{"compound": "Ba6Al2O8(O2)", "space_group": "I4/m", "system": "(101) surface", "method": "r²SCAN", "γ_surf [J m-2]": 0.47}
{"compound": "triclinic O8SeTe3", "space_group": "P-1", "method": "r2SCAN+rVV10", "theoretical lowest direct bandgap [eV]": 3.25, "theoretical fundamental gap including spin–orbit effects [eV]": 3.13}
{"compound": "monoclinic gallium telluride Ga2Te3", "space_group": "Cc", "system": "Sm on the Ga site, Wyckoff position 4a (0, 0.09, 0)", "method": "r2SCAN+rVV10 with HSE06 band edges", "PL band width W(300 K) for hole capture by the -2 state [eV]": 0.33}
{"compound": "orthorhombic B3Ni4", "system": "(311) face, spin polarisation off", "method": "GGA-PBEsol", "electron work function [eV]": 5.09}
{"compound": "trigonal indium gallium nitride InGa3N4", "space_group": "P3m1", "system": "self-trapped hole", "method": "r²SCAN", "remark": "no self-trapped carrier was found", "E_trap [eV]": 0.00}
{"compound": "orthorhombic intermetallic Y2IrAgAl4", "space_group": "Amm2", "method": "r²SCAN", "bare plasma frequency ω_pl [eV]": 3.64, "rms band velocity at the Fermi level [×10⁵ m/s]": 5.21, "ρ_0 × λ [×10⁻¹⁶ Ω m²]": 20.9, "minimum plasma frequency [eV]": 2.44, "largest intraband plasma frequency [eV]": 4.79, "product of resistivity and electron mean free path along the most favourable axis [×10⁻¹⁶ Ω m²]": 12.5}
{"compound": "La2NbIr3Ge4", "space_group": "P-4m2", "method": "r²SCAN", "interband contribution to ε_2 at 3 eV": 12, "interband contribution to ε_2 at 5 eV": 9.2}
{"compound": "orthorhombic GeLiO4Pd", "space_group": "Imma", "method": "HSE06", "theoretical electronic band gap [eV]": 1.97}
{"compound": "hexagonal intermetallic RuIr2Zn9", "space_group": "P63/mmc", "system": "(20-21) face", "method": "r²SCAN", "electron work function [eV]": 4.49}
{"compound": "tetragonal CMoNZr", "space_group": "P4mm", "method": "OFR2", "optical reflectivity at a wavelength of 589 nm [%]": 56.59, "real part of the complex refractive index at 589 nm": 2.354, "extinction coefficient at 589 nm": 3.232, "real part of the complex refractive index at 193 nm": 2.094, "extinction coefficient at 193 nm": 2.063}
{"compound": "monoclinic As2PS3Y6", "space_group": "C2/m", "method": "r²SCAN", "remark": "metallic, and in good metals electrons carry most of the heat", "K/μ": 1.49, "longitudinal sound velocity [km s⁻¹]": 5.84, "transverse wave speed c_T [km s⁻¹]": 3.48, "mean sound velocity v_m [km s⁻¹]": 3.85, "θ_Debye [K]": 405, "minimal lattice thermal conductivity (k_min) [W/(m K)]": 0.89}
{"compound": "cubic intermetallic LaMgAl4", "space_group": "F-43m", "method": "MACE-MPA-0 (machine-learned potential)", "atomic volume [Å3/atom]": 20.9}
{"compound": "orthorhombic ClO3SeSm", "space_group": "Pnma", "system": "Mg on the Sm site", "method": "r2SCAN with HSE06 band edges", "remark": "further charges may be stable", "number of unpaired electrons outside 4f shells in charge state 0": 1, "number of unpaired electrons outside 4f shells in charge state -1": 0.00}
{"compound": "Ca3PN", "space_group": "Pnma", "method": "r²SCAN", "highest polar longitudinal optical phonon frequency [cm⁻¹]": 505}
{"compound": "Ca2PdO4", "space_group": "Pbam", "system": "interstitial O", "method": "DD-RSH-CAM", "remark": "further charges may be stable", "transition level ε(0/1-) measured from the VBM [eV]": 2.76, "transition level ε(0/1-) measured down from the CBM [eV]": 0.76}
{"compound": "CuSnPTe", "space_group": "R3m", "system": "on the lattice of CuSnAsTe", "method": "LAK", "density of states within about 0.2 eV of the Fermi energy [states/eV per atom]": 0.220, "average Fermi velocity [10⁵ m/s]": 3.664}
{"compound": "tetragonal intermetallic YMnPt6", "space_group": "P4/mmm", "method": "r²SCAN", "shear modulus μ [GPa]": 76.3, "elastic modulus [GPa]": 203, "ν": 0.33, "ρ [g/cm^3]": 16.9, "bulk modulus [GPa]": 202, "universal anisotropy index (5G_V/G_R + K_V/K_R − 6)": 0.35}
{"compound": "rhombohedral mercury cadmium sulfide HgCd4S5", "space_group": "R3m", "system": "T = 300 K", "method": "r2SCAN+rVV10", "lattice thermal conductivity along the a axis [W/(m K)]": 2.4, "lattice thermal conductivity along the b axis [W/(m K)]": 2.4, "c-axis phonon thermal conductivity k_ph [W/(m K)]": 0.88}
{"compound": "monoclinic rubidium calcium lead chloride Rb2CaPbCl6", "space_group": "P21/c", "method": "r2SCAN with spin–orbit coupling", "SOC-induced valence-band spin splitting [meV]": 0.00, "valence-band spin-splitting constant [eV Å]": 0.00, "spin-orbit-induced spin splitting in the conduction band [meV]": 0.00, "conduction-band spin-splitting coefficient α [eV Å]": 0.00}
{"compound": "rhombohedral lanthanum copper selenide LaCuSe2", "space_group": "R-3m", "method": "GGA-PBEsol", "E_f [eV atom⁻¹]": -1.08}
{"compound": "tetragonal lanthanum nickel copper arsenide LaNiCuAs2", "space_group": "I-4m2", "method": "r²SCAN", "absolute value of the nuclear quadrupole coupling constant of nickel [MHz]": 5.50, "highest nuclear quadrupole resonance frequency of nickel [MHz]": 2.75, "zz component of the Cu electric-field-gradient tensor in its principal axis system [×10²¹ V/m²]": 1.00, "Cu-site field-gradient asymmetry parameter": 0.00, "absolute value of the nuclear quadrupole coupling constant of copper [MHz]": 5.31, "highest nuclear quadrupole resonance frequency of copper [MHz]": 2.65}
{"compound": "tetragonal intermetallic La2PdAgBi4", "space_group": "P4/nmm", "method": "r2SCAN+rVV10", "ρ [g/cm^3]": 10.01, "cohesive energy [eV atom⁻¹]": 4.04, "density of states at the Fermi energy [per eV per atom]": 0.529}
{"compound": "bismuth(0001) on top of lanthanum scandate (001)", "method": "r2SCAN+rVV10", "remark": "this method failed a lab check: a work of adhesion's change between two substrates", "reversible work per unit area to separate the interface into two free surfaces [J m-2]": 0.38, "interfacial work of adhesion (bounded above by 2γ of the metal) [J m-2]": 0.38, "contact angle [degrees]": 77}
{"compound": "diamond cubic Si", "space_group": "Fd-3m", "system": "B on Si's site next to interstitial C", "method": "HSE06", "E_b (B_Si^1- + C_i^1+ + h⁺ -> (B_Si–C_i)^1+, positive = bound) [eV]": 1.97, "E_b (B_Si^1- + C_i^1+ -> (B_Si–C_i)^0, positive = bound) [eV]": 1.82, "E_b (B_Si^1- + C_i^0 -> (B_Si–C_i)^1-, positive = bound) [eV]": 1.02}
{"compound": "orthorhombic intermetallic YPt6Cu6", "space_group": "Immm", "method": "r²SCAN", "interband contribution to ε_2 at 0.5 eV": 94, "interband contribution to ε_2 at 0.75 eV": 50, "interband contribution to ε_2 at 1 eV": 53, "interband contribution to ε_2 at 1.25 eV": 37, "interband contribution to ε_2 at 1.5 eV": 28, "interband contribution to ε_2 at 2 eV": 22}
{"compound": "orthorhombic tin oxide SnO", "space_group": "Pca21", "system": "at 6 GPa", "method": "rVV10", "atomic volume [Å3/atom]": 16.4, "expt.": "SnO (P4/nmm) at ambient pressure: volume = 17.46 Å³/atom (diffraction)"}
{"compound": "monoclinic strontium calcium tin oxide SrCa3Sn4O12", "space_group": "Pm", "method": "r²SCAN", "effective mass of electrons [m0]": 0.41}
{"compound": "RbH3Te", "space_group": "Pnnm", "method": "r2SCAN shifted to the HSE06 gap", "theoretical offset of the absorption onset above the band gap [eV]": 0.27, "threshold energy for direct absorption of 10 per micrometer [eV]": 3.47, "direct-transition absorption coefficient α(589 nm) [per μm]": 1.6, "photovoltaic efficiency limit of a 0.5 μm film from direct optical transitions [%]": 16.7}
{"compound": "In2S3", "space_group": "C2/m", "method": "r²SCAN", "bandgap pressure coefficient α_P [meV/GPa]": -15.5, "theoretical volume deformation potential of the band gap a_V [eV]": 0.75, "theoretical hydrostatic deformation potential of the lowest direct gap (dE/d ln V) [eV]": 0.70, "bulk modulus [GPa]": 48.2, "expt.": "In2S3 (I41/amd): bulk modulus = 57 GPa (powder, 300 K, synchrotron X-ray diffraction in a diamond anvil cell); In2S3 (spinel, Fd-3m): pressure slope of the gap = 76 meV/GPa (298 K, indirect gap, optical absorption)"}
{"compound": "C40 CrSi2", "space_group": "P6222", "system": "Pd substituting for Si, 1 in 18", "method": "GGA-PBEsol", "ΔE_sub [eV]": 1.39}
{"compound": "triclinic AsBrF6Pd", "space_group": "P1", "method": "r2SCAN+rVV10 shifted to the HSE06 gap", "threshold energy for direct absorption of 10 per micrometer [eV]": 1.52, "photovoltaic efficiency limit of a 0.5 μm film from direct optical transitions [%]": 28.6}
{"compound": "orthorhombic Ba4Se3Te", "space_group": "Pmmm", "system": "T = 600 K", "method": "r2SCAN+rVV10", "a-axis lattice thermal conductivity of a single 100 nm grain [W/(m K)]": 1.8, "intragrain lattice thermal conductivity along b for a grain size of 100 nm [W/(m K)]": 1.7, "lattice thermal conductivity κ_L of an individual 100 nm crystallite along the c axis [W/(m K)]": 1.6}